Calculated properties

Crystal, Symmetry, Theory, Remark, Result, expt.
Al1 Cu1 Sc2, #225, r²SCAN, -, absorption of a small sphere in water (400 to 700 nm) 18 μm²/μm³; absorption of a small sphere in water (700 to 1350 nm) 7.3 μm²/μm³, -
Co4 Ga1 Ge1 Mn2, #166, r²SCAN, -, reflectance (450 nm) 54 %; reflectance (550 nm) 48 %; reflectance (633 nm) 43 %; reflectance (650 nm) 43 %, -
cubic potassium chlorate(VII), -, r²SCAN, -, bulk modulus 18 GPa, KClO4 (Pnma): bulk modulus 19.3 GPa
zinc phosphorus trisulfide, #148, r2SCAN+rVV10, without LO-TO splitting, highest zone-center phonon frequency 564 cm-1, "Zn2P2S6 (C2/m): highest zone-centre phonon 577.8 cm⁻¹ (295 K, Raman)"